First-principles data

According to r2SCAN with HSE06 band edges, Cl on S's site in Dy2OS2 in Pnma (site 4c at 0.32 0.25 0.55) (remark: further charges may be stable) has a number of unpaired electrons in the +1 charge state of 0.00 and a number of unpaired electrons in the 0 charge state of 1.

According to r2SCAN+rVV10, GeSe2Sr in C2/c has a CBM effective mass of 0.38 m_e.

At the r²SCAN level, NbO4Tb in C2/c (for T = 300 K) shows a median mean free path of heat-carrying phonons of 19 nm, a median v_g of heat-carrying phonons of 2.9 km/s and a median heat-carrier lifetime of 5.6 ps.

At the r2SCAN+rVV10 level, glassy S58Ge26Te16 (remark: a learned potential made the glass; this method failed its lab check; its conductivities tend to be low) shows a thermal conductivity at 100 K from Allen-Feldman theory of 0.137 W/mK, a thermal conductivity at 150 K from Allen-Feldman theory of 0.153 W/mK, a thermal conductivity at 200 K from Allen-Feldman theory of 0.161 W/mK, a thermal conductivity at 250 K from Allen-Feldman theory of 0.167 W/mK, a thermal conductivity at 400 K from Allen-Feldman theory of 0.173 W/mK and a thermal conductivity at 500 K from Allen-Feldman theory of 0.175 W/mK.

At the r2SCAN shifted to the HSE06 gap level, AgBSe2 in P2_1 shows a long-wavelength index of refraction of 2.59, an electronic part of the relative permittivity (ε_el) of 6.72, an index of refraction n for 589 nm light of 3.08, a birefringence Δn at long wavelengths of 0.459, a birefringence (λ = 589 nm) of 0.908 and a photon energy hν at the 1 per micron onset of direct absorption of 1.98 eV.

According to r²SCAN, CrRh5V2 in Imm2 (remark: doubtful) has a net magnetization of 0.35 Bohr magnetons per atom.

At the r²SCAN level, FePPt in P4/nmm shows a reflectance (λ = 450 nm) of 46 %, a reflectance (λ = 550 nm) of 45 %, a reflectance (λ = 633 nm) of 46 % and a reflectance (λ = 650 nm) of 47 %.

At the r²SCAN level, IrMo in Pmma (remark: doubtful: two programs disagree under PBEsol) shows an index of refraction n for 589 nm light of 4.646, an optical extinction coefficient at a wavelength of 589 nm of 4.207 and an optical extinction coefficient at a wavelength of 193 nm of 2.809.

At the PET-MAD-S 1.6+D3(BJ) (machine-learned potential) level, Ir2TeSeF2 in P3m1 (1 + 1 superlattice) shows an elastic tensor component C44 of 18.89 GPa and a Poisson's ratio (Hill) of 0.300.

According to r²SCAN, Ca2SnGe2 in P4/mbm has a temperature coefficient of resistivity at 300 K of 0.35 % per K, a specific electrical resistance at 77 K of 7.5 μΩ-cm, a lowest 8 nm nanowire resistivity among the three axes at 300 K of 51 μΩ-cm, a current-weighted MFP at 300 K of 5.4 nm, a Drude lifetime τ_D at T = 300 K of 7.2 fs and a Wiedemann–Franz electronic thermal conductivity at 300 K of 19 W/mK.

At the r2SCAN with HSE06 band edges level, Mg on Y's site in YVO4 in Cmcm (in the growth that favours it most) shows an E_form at the VBM (q = +1) of 1.30 eV, an E_form at the VBM (q = 0) of 2.28 eV and an E_form at the VBM (q = -1) of 3.37 eV.

According to r2SCAN with HSE06 band edges, a Bi vacancy in rhombohedral AgBiSe2 in R-3m (optimal growth conditions for forming the defect) (remark: further charges may be stable) has an E_form at the VBM (q = +1) of 1.22 eV and an E_form at the VBM (q = -3) of 1.46 eV.

According to r2SCAN+rVV10, a fcc Pt(100)/cubic Cu3NbSe4(100) junction (remark: this method failed a lab check: work of separation) has a work of separation of 1.61 J/m².

According to HSE06, Cl8Co2KMg in P-1 has a max. abs. magnetic moment per Co atom (within atomic spheres) of 2.72 Bohr magnetons and a max. abs. magnetic moment per Cl atom (within atomic spheres) of 0.21 Bohr magnetons.

According to r2SCAN+rVV10, an orthorhombic Cs2S3(010)/kesterite Cu2ZnSnS4(001) junction has a work of separation of 0.858 J/m² and a closest atomic contact across the interface of 2.24 Å.

At the r2SCAN+rVV10 level, AgBr in P4/nmm shows an energy separation to the next conduction band at the CBM of 1.54 eV, a smallest energy separation to the next band among states near the valence band maximum of 0.22 eV, a m_h* along the lightest direction of 1.10 m_e, an effective hole mass m_h* along the direction of largest mass of 2.81 m_e, an energy separation between the VBM and the opposite-spin valence band edge of 0.00 eV and a VB1–VB2 splitting at the VBM of 0.43 eV. As measured, AgBr (Fm-3m) has a hole mass of 0.79 m_e (single crystal, polaron mass; one of two values from band anisotropy, cyclotron resonance).

At the r2SCAN+rVV10 level, In2Pd3PtTe6 in P-3m1 shows a partial DOS of Pd 4d states at E_F per eV and Pd atom of 0.26, a partial DOS of Pt 5d states at E_F per eV and Pt atom of 0.16, a partial DOS of In 5s states at E_F per eV and In atom of 0.11, a partial DOS of In 5p states at E_F per eV and In atom of 0.26, a partial DOS of Te 5s states at E_F per eV and Te atom of 0.040 and a partial DOS of Te 5p states at E_F per eV and Te atom of 0.29.

At the r²SCAN level, Ca2Rh3Si5 in C2/c shows an ε_2 at 0.5 eV excluding the intraband (Drude) term of 70, an ε_2 at 0.75 eV excluding the intraband (Drude) term of 46, an ε_2 at 1 eV excluding the intraband (Drude) term of 35, an ε_2 at 1.25 eV excluding the intraband (Drude) term of 27, an ε_2 at 1.5 eV excluding the intraband (Drude) term of 21 and an ε_2 at 2 eV excluding the intraband (Drude) term of 15.

According to r2SCAN+rVV10, Cu4HfTe4 in P-43m has a net magnetization of 0.00 Bohr magnetons per atom.

According to PBEsol+SOC, F9FeTi2 in P-3m1 has an average DOS within approximately ±0.4 eV of the Fermi level of 0.501 states/eV per atom, a highest spin moment of any atom of 3.672 Bohr magnetons and a magnitude of the largest atomic orbital magnetic moment of 0.101 Bohr magnetons.

According to SevenNet-l3i5+D3(BJ) (machine-learned potential), AsGaSeSi in P3m1 has a cell volume per atom of 23.2 Å³/atom.

According to AM05, hexagonal MoSi2 has a cell volume per atom of 13.1 Å³/atom. In the lab, MoSi2 (I4/mmm) shows a volume of 13.42 Å³/atom (diffraction).

According to r²SCAN, MnPd5Sb in P4/mmm has an ε_2 at 0.5 eV excluding the intraband (Drude) term of 30, an ε_2 at 0.75 eV excluding the intraband (Drude) term of 27, an ε_2 at 1 eV excluding the intraband (Drude) term of 24, an ε_2 at 1.25 eV excluding the intraband (Drude) term of 27, an ε_2 at 1.5 eV excluding the intraband (Drude) term of 34 and an ε_2 at 2 eV excluding the intraband (Drude) term of 25.

According to r²SCAN, As6Hf2Sr3Zr in C2/m (remark: metallic, and in good metals electrons carry most of the heat) has a ratio of bulk modulus to shear modulus of 1.49, a compressional wave velocity of 4.64 km/s, a shear sound velocity of 2.76 km/s, an average speed of sound of 3.06 km/s, a Debye temperature T_D of 313 K and an amorphous limit of the lattice thermal conductivity of 0.67 W/mK.